First-principles data

compound, symmetry, case, functional, remark, result, expt.
C₁₆H₁₀BrNO₄, "P1̄, no. 2", -, r2SCAN+rVV10, -, calculated min. direct gap 2.03 eV, -
Cl8 Cs6 Zn1, "R3̄, no. 148", -, r2SCAN+rVV10 shifted to the HSE06 gap, -, energy at which direct absorption first reaches 1 per micrometre 5.87 eV; calculated absorption onset relative to the band gap 0.10 eV; energy at which direct absorption first reaches 10 per micrometre 6.24 eV; α_direct at λ = 589 nm 0.00 per μm; η_max of an ideal 0.5 μm thick solar cell (direct transitions only) 0.0 %, -
Cu2 Fe1 Rh2, "R3̄m, no. 166", -, r2SCAN meta-GGA, -, absorptive part of the interband relative permittivity at 3 eV 15; absorptive part of the interband relative permittivity at 5 eV 6.3, -
Ag2 Al1 In1 Se4, "I4̄, no. 82", -, r2SCAN meta-GGA, -, total magnetic moment per atom 0.00 μB per atom, -
Ba3 S7 Zr2, "P4₂/mnm, no. 136", -, r2SCAN0, -, calculated electronic band gap 2.48 eV, "band gap = 1.28 eV (single crystal, 295 K, photoluminescence peak)"
Ag6 Pt5, "Cm, no. 8", "gold replacing platinum (next to 8 Ag and 4 Pt), 1 out of 15", r2SCAN meta-GGA, -, unit-cell parameter a 14.69 Å; b-axis length 2.802 Å; lattice constant c 8.703 Å; average bond length at the dopant site (12 nearest neighbors) 2.861 Å; per-atom volume change ΔV/V0 0.463 %, -
Al2 Cs2 O7 Sb2, "P3̄m1, no. 164", -, r2SCAN + spin-orbit coupling, -, magnitude of the valence-band spin splitting 0.00 meV; valence-band spin-splitting strength αv 0.00 eV Å; spin splitting ΔCB 0.00 meV; spin-splitting parameter α of the conduction band 0.00 eV Å, -
Ba6 Ca2 Sr1 Zn3, "Cmm2, no. 35", biaxially strained by +3% in the (001) plane, r2SCAN meta-GGA, -, longest Ca bond length in the first coordination shell 3.359 Å; lattice strain perpendicular to the (001) planes -2.131 %, -
Cu1 Ga8 In2, "P4/mmm, no. 123", -, r2SCAN meta-GGA, -, copper 3d occupation number per atom 9.6; Cu 3d-band center vs. EF (occupied states) -4.10 eV; indium 5s occupation number per atom 1.2; In 5s-band center vs. EF (occupied states) -4.54 eV; indium 5p occupation number per atom 1.6; In 5p-band center vs. EF (occupied states) -3.81 eV, -
ScMgPd2Ga2, P-3m1, -, r2SCAN meta-GGA, -, reflectivity (450 nm) 44 %; reflectivity (550 nm) 44 %; reflectivity (633 nm) 65 %; reflectivity (650 nm) 67 %, -
Co1 F3 Tl1, "Pm3̄m, no. 221", -, HSE06 hybrid DFT, -, calculated min. direct gap 4.76 eV; calculated band-gap energy (incl. SOC) 4.74 eV, -
C1 Hf1 S1 Zr1, "P6₃mc, no. 186", -, r2SCAN meta-GGA, -, principal component of the electric field gradient at the hafnium site 3.57 ×10²¹ V/m²; hafnium electric field gradient (EFG) asymmetry parameter 0.00; magnitude of the Hf quadrupole coupling constant 291 MHz; highest NQR transition frequency for Hf 62.4 MHz; principal component of the electric field gradient at the zirconium site 0.68 ×10²¹ V/m²; zirconium electric field gradient (EFG) asymmetry parameter 0.00, -
ThCr2Si2-type TlCo₂S₂, -, -, r2SCAN meta-GGA, -, total magnetic moment per atom 0.00 μB per atom, net moment = 0.328 μB/atom (from the saturation magnetisation)
barium iridium trioxide, "P6₃mc, no. 186", -, r2SCAN meta-GGA, -, reflectivity (450 nm) 16 %; reflectivity (550 nm) 11 %; reflectivity (633 nm) 11 %; reflectivity (650 nm) 15 %, -
Ni1 Ti2 W1, "Fm3̄m, no. 225", "uniaxially strained by +1.5% along [001], zero transverse strain", HSE06 hybrid DFT, -, density of states N(E) averaged over approximately EF ± 0.2 eV 0.309 states/eV per atom; ⟨vF⟩ 3.829 10⁵ m/s; strain energy per atom 3.127 meV per atom; uniaxial stress (tension positive) 4.621 GPa, -
"AgI(100) (F4̄3m) covered by ZnSnSb₂(100) (I4̄2d), fit 2", -, -, r2SCAN+rVV10 with dielectric-dependent hybrid r2SCAN band edges, not checked against measurements, valence band lineup (ZnSnSb₂ measured from AgI) 2.02 eV; conduction band lineup (ZnSnSb₂ measured from AgI) -0.62 eV, -
Ga1 Ru2 U2, "P4/mbm, no. 127", -, PET-OMat-S (machine-learned potential), -, formation energy from the elements -0.28 eV atom⁻¹, -
NiAl(110) on K-ended KMgF3(001) (cubic perovskite structure), -, -, r2SCAN+rVV10, the interface didn't stay intact; this method failed a lab check: a work of adhesion's change between two substrates, interface separation energy 0.34 J m-2; work of adhesion (capped at twice the metal surface energy) 0.34 J m-2; wetting angle θ 146 deg, -
Br1 C1 I1 N2 Sr2, "Cm, no. 8", -, DFT (PBEsol), without LO-TO splitting, maximum zone-center phonon frequency (no LO-TO splitting) 2009 cm^-1, -
Cs4 F10 Ni3, "Cmce, no. 64", -, HSE06 hybrid DFT, -, maximum absolute local magnetic moment on Ni (atomic-sphere integration) 1.75 μB, -
Cu2 Mg1 Se4 Si1 (100), "I4̄2m, no. 121", t_film = 11.3 Å, HSE06 hybrid DFT, -, surface ionization potential 6.44 eV, -
La2ScAg3, P4/mmm, -, r2SCAN meta-GGA, -, absorptive part of the interband relative permittivity at 0.5 eV 60; absorptive part of the interband relative permittivity at 0.75 eV 43; absorptive part of the interband relative permittivity at 1 eV 30; absorptive part of the interband relative permittivity at 1.25 eV 19; absorptive part of the interband relative permittivity at 1.5 eV 14; absorptive part of the interband relative permittivity at 2 eV 11, -
Mg4 Ni3 Pd1, "R3̄m, no. 166", -, r2SCAN meta-GGA, -, principal component of the electric field gradient at the palladium site -0.46 ×10²¹ V/m²; palladium electric field gradient (EFG) asymmetry parameter 0.00; magnitude of the Pd quadrupole coupling constant 7.33 MHz; highest NQR transition frequency for Pd 2.20 MHz, -
Rh1 Sb1 V1 (110), "F4̄3m, no. 216", t_film = 4.2 Å, PBEsol+DMFT, -, maximum long-time d-shell magnetic moment in the paramagnetic phase 1.323 μB; largest instantaneous d-electron local moment 2.282 μB; quasiparticle mass renormalisation 2.439, -